First-principles data

Within DFT-r2SCAN, V5Mo4Re (P4/mmm) is found to have a calculated band gap of 0.00 eV. Within DFT-HSE06, TlPbUCl6 (P-31c) is found to have a calculated band gap of 2.79 eV. ordered Cd₀.₅Zn₀.₅Te (P-4m2) was studied in r²SCAN+rVV10, where its calculated band gap equals 1.38 eV. SiSe₂ (P4₂/nmc) was studied in DFT-HSE06, where its calculated band gap equals 1.90 eV. In the lab, SiSe2 (phase not stated) shows a band gap of 2.4 eV. Within r²SCAN0, Na₂BeCl₄ (sodium beryllium chloride) (Pnma) is found to have a calculated band gap of 8.15 eV. CsK2InCl6 (R3) (-1% biaxial strain in the (0001) plane) was studied in DFT-r2SCAN, where its calculated band gap equals 4.42 eV. Within DFT-HSE06, Pr₂MgPtO₆ (praseodymium magnesium platinum oxide) (P2₁/c) (remark: 4f levels left out) is found to have a calculated band gap of 3.89 eV. Within DFT-HSE06, Na2Ni2TeO6 (C2/m) is found to have a calculated band gap of 4.07 eV. NiBa₂SbN (P4/mmm) was studied in DFT-HSE06, where its calculated band gap equals 0.00 eV. ZnS (zinc sulfide) (P3m1) was studied in DFT-HSE06, where its calculated band gap equals 3.41 eV. In the lab, ZnS (phase not stated) shows a band gap of 3.7 eV (bulk). Y₃Al₃Sn₂ intermetallic (Cmcm) was studied in DFT-r2SCAN, where its calculated band gap equals 0.00 eV. Within DFT-HSE06, VLa₄OSe₆ (P6₃mc) is found to have a calculated band gap of 2.92 eV. RbGeSbO₅ (Pna2₁) was studied in DFT-r2SCAN, where its calculated band gap equals 3.20 eV. Within DFT-HSE06, Li₂Cr₃P₄O₁₄ (P-1) is found to have a calculated band gap of 4.63 eV. Within DFT-r2SCAN, Pd₅PtBi₂ intermetallic (Pbam) is found to have a calculated band gap of 0.00 eV. FrBe₂BO₃F₂ (R32) was studied in DFT-HSE06, where its calculated band gap equals 7.29 eV. Cu₂CdP₈ (copper cadmium phosphide) (P1) was studied in r²SCAN+rVV10, where its calculated band gap equals 0.76 eV. Within HISS, a (110) slab of Hf₅Fe₄Cu intermetallic (P4/mmm) (8.7 Å film) is found to have a calculated band gap of 0.00 eV. Within PBEsol0, rock salt ZnO is found to have a calculated band gap of 3.45 eV. Measurements on ZnO (P63mc) find a band gap of 3.37 eV (powder, 10 K, photoluminescence). Al₂Ca₃Si₃S₁₂ (Ia-3d) was studied in DFT-HSE06, where its calculated band gap equals 2.55 eV. Within DFT-PBEsol, LaPtCu₄ intermetallic (F-43m) is found to have a calculated band gap of 0.00 eV. NbV₃O₁₀ (niobium vanadium oxide) (P1) was studied in DD-PBE0, where its calculated band gap equals 2.95 eV. ZnLi₂SiS₄ (I-4) was studied in DFT-HSE06, where its calculated band gap equals 4.47 eV. Measurements on ZnLi2SiS4 (orthorhombic) find a band gap of 3.9 eV. Within DFT-HSE06, NiAs-type ScTe (P6₃/mmc) (+2% biaxial strain in the (11-20) plane, other dimensions held) is found to have a calculated band gap of 0.00 eV.